Formula & Space group & System & Method & Remark & Result & measured \\
\hline
rhombohedral Zr2BS & R-3m, no. 166 & - & r2SCAN, from the Fermi surface & - & directionally averaged Drude plasma energy 4.92 eV & - \\
hexagonal In3Sr & P6_3/mmc, no. 194 & strontium 3d core state, reference: strontium, in space group 225 & r2SCAN & - & core-level binding energy referenced to the Fermi level 133.22 eV; core-electron binding energy shift (ΔCEBE) -0.98 eV; core-level shift in the initial-state approximation -1.03 eV; final-state contribution to the core-level shift 0.06 eV & - \\
monoclinic InErCs2Br6 & P2_1/c, no. 14 & - & HSE06, on r2SCAN+rVV10's cells & 4f levels left out & volume deformation potential aV of the HSE06 bandgap 4.14 eV; HSE06 bandgap pressure coefficient dE_g/dP -256.3 meV per GPa & - \\
tetragonal BeZnO2 & I-42d, no. 122 & conduction electrons & HSE06 with spin–orbit coupling & - & Seebeck coefficient α for a doping density of 1e+18/cm³ at room temperature -372 μV K⁻¹; Seebeck coefficient α for a doping density of 1e+19/cm³ at room temperature -185 μV K⁻¹; Seebeck coefficient α for a doping density of 1e+20/cm³ at room temperature -55 μV K⁻¹ & - \\
Li2BaCaSb2 & P-3m1 & - & LDA & - & theoretical bandgap 0.30 eV & - \\
Li4Hf2TiS6 & P21/m & - & r2SCAN & the magnetic order is undecided & maximum local moment m_max 0.83 μB; μ0M 0.06 T; magnitude of the spin polarization at the Fermi level 45 %; energy advantage of parallel spin alignment over the best alternative arrangement 4 meV per magnetic atom & - \\
orthorhombic ZnBa2Se3 & Pnma, no. 62 & at 300 K & r2SCAN+rVV10 & - & κL 1.5 W/m-K; κL (isotopically pure) 1.5 W/m-K; lattice thermal conductivity κL for 100 nm grains 1.2 W/m-K; lattice heat diffusivity 1.1 mm²/s; CV 1.37 MJ/(m³ K); heat-capacity-weighted phonon–phonon linewidth in per cent of frequency 1.7 & - \\
amorphous Si50La31Zr19 oxynitride with 39% N & - & - & r2SCAN+rVV10 & a learned potential made the glass & electronic dielectric constant εel 4.18; static dielectric constant 16.5 & - \\
cubic In2RhCo & Fm-3m, no. 225 & double counting: fixed, bands: r2scan, kelvin: 600 & r2SCAN+DMFT at 600 K with a fixed double counting & - & magnetic-ion character at the poorer band edge in DMFT, set to 0 if gapless or if a wide band determines the gap 0.00 % & - \\
orthorhombic SnPt2Mg6 & Immm, no. 71 & - & r2SCAN & - & unscreened free-electron (Drude) plasma energy 3.65 eV; lowest bare plasma energy over all polarisations 3.46 eV; lowest plasmon energy ħω_pl 11.40 eV; plasmonic quality factor −ε1/ε2 at 633 nm 1.1; solar absorptance at zero transmittance 25 %; visible light transmittance of a 10 nm film 27 % & - \\
tetragonal HfMgY2 & P4/mmm, no. 123 & - & r2SCAN & - & CIELAB lightness L* 80; CIE 1976 a* coordinate -1; CIE b* 2; chroma in the CIE L*a*b* colour space 2 & - \\
HfZr2Ni4Ge4 & Immm & - & r2SCAN & - & N(EF) including spin-orbit coupling 0.32 per eV per atom & - \\
monoclinic TiBO3 & C2/c, no. 15 & - & r2SCAN+U & - & magnitude of the B quadrupole coupling constant 2.75 MHz; position of the highest-frequency peak in the boron NQR spectrum 1.38 MHz & - \\
double perovskite MoCaSr2O6 & - & - & r2SCAN & - & theoretical bandgap 2.77 eV & band gap = 2.7 eV (powder, diffuse reflectance) \\
tetragonal VK4S4 & P4_2/nmc, no. 137 & - & r2SCAN+rVV10 & - & ΔE_hull 0.0 meV per atom; E_coh 3.69 eV per atom; calculated density 2.17 g/cm3 & - \\
rhombohedral Ru2Ni7La3 & R-3m, no. 166 & - & r2SCAN & - & ΔHf -0.19 eV per atom & - \\